Q: What does r²SCAN with spin–orbit coupling give for triclinic C5H6N2O2S [P-1, no. 2]?
A: The hole-band spin splitting is 0.00 meV, the VB spin-splitting coefficient α is 0.00 eV Å, the conduction-electron spin splitting is 0.00 meV and the linear spin-splitting coefficient of the conduction band is 0.00 eV Å.

Task: estimate the r²SCAN result for orthorhombic ScGaO3 [Pnma, no. 62].
Answer: number of electrons in occupied 3d states per Sc atom 1.1, normalized first moment of the occupied Sc 3d projected density of states about the VBM -2.27 eV, number of electrons in occupied 4s states per Ga atom 0.5, normalized first moment of the occupied Ga 4s projected density of states about the VBM -5.61 eV, number of electrons in occupied 4p states per Ga atom 0.7 and normalized first moment of the occupied Ga 4p projected density of states about the VBM -3.45 eV

Q: What does r²SCAN+U give for vanadomalayaite (CaVSiO5)?
A: The formation energy from the elements is -3.1 eV/atom.

Q: What does HSE06 give for a pair made of beryllium at the gallium position and a missing oxygen atom in β-gallium oxide [C2/m, no. 12]?
A: The M_tot (q = +1) is 0 Bohr magnetons and the M_tot (q = -1) is 0 Bohr magnetons.

Q: What does GGA-PBEsol give for cubic AuAl [P213, no. 198]?
A: The density of states N(E) averaged over approximately EF ± 0.2 eV is 0.191 states/eV per atom.

Task: estimate the r²SCAN+rVV10 result for non-crystalline Al2O3–Ta2O5–TeO2 (7.9 mol% Al2O3, 5.1 mol% Ta2O5, 87 mol% TeO2) (remark: a learned potential made the glass).
Answer: density 5.430 g/cm^3, Young's modulus (Y) 47.041 GPa, average cation coordination 4.213, average bond length d_avg 1.929 Å and ΔE_form -1.535 eV/atom

Measurements on BaZrO3 (Pm-3m) find a highest zone-centre phonon of 516 cm⁻¹ (cubic perovskite, single crystal, infrared reflectivity with Kramers-Kronig analysis).
Q: What does optB86b-vdW give for cubic perovskite barium zirconate (remark: without LO-TO splitting)?
A: The highest optical phonon frequency at Γ is 502 cm⁻¹.

Task: estimate the r²SCAN+U and HSE06 result for Mn3Ta2O8 [I41/a].
Answer: static dielectric constant 66

Task: estimate the r²SCAN result for trigonal MgPdF6 [P-31c, no. 163] (for T = 300 K).
Answer: lattice thermal conductivity (κl) along [100] 6.7 W/m·K, κL along b 6.7 W/m·K and lattice thermal conductivity κl in the c direction 9.4 W/m·K

Task: estimate the r²SCAN result for orthorhombic MoCoNi6 [Amm2, no. 38].
Answer: plasma energy 2.88 eV, root-mean-square Fermi velocity 2.04 ×10⁵ m/s, ρ0 × λ 14.1 ×10⁻¹⁶ Ω m², smallest principal plasma frequency 2.58 eV, plasma frequency along the direction where it is highest 3.03 eV and electrical resistivity times electron mean free path (ρ·λ) for transport along the best axis 13.2 ×10⁻¹⁶ Ω m²

Experimentally, Ba2CaWO6 (I4/m) has a volume of 14.76 Å³/atom (diffraction).
Task: estimate the r²SCAN result for cubic barium calcium tungstate.
Answer: cell volume per atom 15 Å³ per atom

Q: What does r²SCAN give for the (100) surface of cubic TiAuIn [F-43m, no. 216] (outermost layer TiIn, subsurface Au, from the bulk band edges)?
A: The surface EA is 4.1 eV.

Task: estimate the HSE06 result for a pair made of tungsten at the indium position and zinc at the indium position in bixbyite indium oxide [Ia-3, no. 206] (remark: the host may rearrange around Zn_In(+1)).
Answer: pair binding energy (Fermi level at the host's own trapped hole's level, isolated defects minus complex) 0.27 eV

Task: estimate the r²SCAN result for orthorhombic Mg3Co2P2 [Cmcm, no. 63].
Answer: R(450 nm) 38 %, R(550 nm) 44 %, R(633 nm) 50 % and R(650 nm) 51 %

Q: What does r²SCAN give for rhombohedral Sr2BiIn3O8 [R3m, no. 160]?
A: The √⟨u²⟩ per Cartesian component for Sr at 298 K is 0.089 Å, the √⟨u²⟩ per Cartesian component for Bi at 298 K is 0.086 Å, the √⟨u²⟩ per Cartesian component for In at 298 K is 0.081 Å and the √⟨u²⟩ per Cartesian component for O at 298 K is 0.096 Å.

Q: What does r²SCAN+U give for triclinic CsSn2VF8 [P-1, no. 2]?
A: The electric field gradient Vzz at Cs is 14.3 ×10²¹ V/m², the asymmetry parameter η of the Cs EFG tensor is 0.83, the magnitude of the Cs quadrupole coupling constant is 1.19 MHz, the position of the highest-frequency peak in the cesium NQR spectrum is 0.236 MHz, the electric field gradient Vzz at Sn is -24.1 ×10²¹ V/m² and the asymmetry parameter η of the Sn EFG tensor is 0.38.

Task: estimate the r²SCAN+rVV10 result for monoclinic Sc4Te4Se [C2/m, no. 12].
Answer: volume-normalised absorption cross-section of a small spherical particle in water over 400–700 nm 13 μm²/μm³ and volume-normalised absorption cross-section of a small spherical particle in water over 700–1350 nm 9.5 μm²/μm³

Q: What does r²SCAN give for tetragonal K5AgO2Te [P4/mmm, no. 123]?
A: The density is 2.858 g/cm^3, the average nearest-neighbor distance is 2.563 Å, the cell parameter a is 5.369 Å, the lattice parameter c is 9.330 Å and the mean K–neighbor distance (2 nearest neighbors) is 2.689 Å.

Q: What does r²SCAN give for orthorhombic SrIrIn4 [Cmcm, no. 63]?
A: The volume-normalised absorption cross-section of a small spherical particle in water over 400–700 nm is 19 μm²/μm³ and the volume-normalised absorption cross-section of a small spherical particle in water over 700–1350 nm is 4.6 μm²/μm³.

Task: estimate the r²SCAN result for trigonal Hg5Ta2Te2S2 [P-3m1, no. 164] (remark: with spin-orbit coupling).
Answer: decomposition energy (negative if stable) 87 meV atom⁻¹

Q: What does LDA (VWN) give for Mg3CdZn4O8 [C2]?
A: The calculated largest energy gap near the Fermi level is 1.500 eV and the calculated energy gap between occupied and unoccupied states is 1.500 eV.

Q: What does r²SCAN give for tetragonal Tl2CuF4 [I4/mmm, no. 139]?
A: The net magnetization is 0.0 μ_B/atom.

Task: estimate the r²SCAN result for monoclinic CaPdGeO5 [C2/c, no. 15].
Answer: E above hull 36 meV atom⁻¹, atomization energy per atom 4.77 eV/atom and density 5.16 g/cm^3

Q: What does r²SCAN give for tetragonal LaCo2Ga2B [P4/mmm, no. 123]?
A: The electric field gradient Vzz at B is 1.77 ×10²¹ V/m², the asymmetry parameter η of the B EFG tensor is 0.00, the magnitude of the B quadrupole coupling constant is 1.74 MHz and the position of the highest-frequency peak in the boron NQR spectrum is 0.868 MHz.

Q: What does r²SCAN give for FeCoGe4 [Cmmm]?
A: The ⟨q_Bader⟩(Fe) is -0.20 e, the ⟨q_Bader⟩(Co) is -0.35 e and the ⟨q_Bader⟩(Ge) is 0.14 e.

Task: estimate the r²SCAN result for monoclinic barium vanadium sulfide [Cc, no. 9].
Answer: calculated electronic band gap 0.7 eV

Task: estimate the r²SCAN result for orthorhombic La2AlSi3 [Imm2, no. 44].
Answer: volume-normalised absorption cross-section of a small spherical particle in water over 400–700 nm 16 μm²/μm³ and volume-normalised absorption cross-section of a small spherical particle in water over 700–1350 nm 6.0 μm²/μm³

Task: estimate the r²SCAN+rVV10 shifted to the HSE06 gap result for triclinic C14H20O4 [P-1, no. 2].
Answer: refractive index in the long-wavelength limit 1.64, high-frequency dielectric constant 2.71, index of refraction n for 589 nm light 1.66, zero-frequency electronic birefringence Δn(0) 0.045, refractive-index anisotropy at 589 nm 0.048 and reciprocal dispersive power 68

Q: What does r²SCAN give for LaCoN [P42/mmc]?
A: The compression modulus is 130 GPa.

Q: What does r²SCAN give for BaAuH2 [P21/c]?
A: The E above hull is 15 meV atom⁻¹, the atomization energy per atom is 3.07 eV/atom, the density is 7.52 g/cm^3 and the ΔHf (incl. SOC) is -0.535 eV/atom.

Q: What does r²SCAN give for Pt5In [Cmmm]?
A: The modulus of elasticity in shear is 59 GPa and the Young's modulus (Y) is 164 GPa.

Task: estimate the r²SCAN+rVV10 result for AgRuS3 [P21].
Answer: net magnetization 0.0 μ_B/atom